As measured, RuGa (Pm-3m) has a volume of 13.64 Å³/atom (diffraction). CsCl-type RuGa was studied in PBEsol, where its volume equals 13 Å^3/atom.
Mg4NiRh5 (space group P4/mmm) was studied in r²SCAN, where its volume equals 14 Å^3/atom.
TiHfTaGe6 (space group P2) (1.5 GPa) was studied in MACE-MPA-0 (machine-learned potential), where its volume equals 16 Å^3/atom.
Within BEEF-vdW, VSn2S5Se (space group P3m1) (remark: doubtful: it relaxed to a cell whose proportions differ from the given one's by over 8%) is found to have a volume of 24 Å^3/atom.
In experiments on unstrained BaO2 (I4/mmm), the volume is 16.33 Å³/atom (diffraction). Within PBEsol+D3(BJ), CaC2-type BaO2 (uniaxial [110] strain of -0.75%) is found to have a volume of 16 Å^3/atom.
Within r²SCAN, Ti2Ga2N (space group P-3m1) is found to have a volume of 14 Å^3/atom.
Experiment gives CsH (Fm-3m) a volume of 32.40 Å³/atom (diffraction). Within PBE, rock salt CsH (space group Fm-3m) is found to have a volume of 33 Å^3/atom.
HfNb2Se6 (space group C2/m) was studied in r2SCAN+rVV10, where its volume equals 23 Å^3/atom.
Within r²SCAN, Ti6MoPd (space group I4/mmm) is found to have a volume of 16 Å^3/atom.
Na4CaBi2 (space group R-3m) was studied in HSE06+D3, where its volume equals 27 Å^3/atom.
Within r²SCAN, TiPSe (space group Immm) is found to have a volume of 17 Å^3/atom.
Xe (space group Fm-3m) was studied in PBEsol+D3(BJ), where its volume equals 54 Å^3/atom.
Within r²SCAN, Ru2ZrSi (space group Fm-3m) is found to have a volume of 15 Å^3/atom.
Ba2PdAu3Ga4 (space group P-4m2) was studied in HSE12s, where its volume equals 23 Å^3/atom.
BaCu2Ga2 (space group I4/mmm) was studied in r²SCAN, where its volume equals 22 Å^3/atom.
Within PET-OMat-S (machine-learned potential), Fe7Ni (space group Cmmm) (+1.2% equibiaxial strain in (001)) is found to have a volume of 12 Å^3/atom.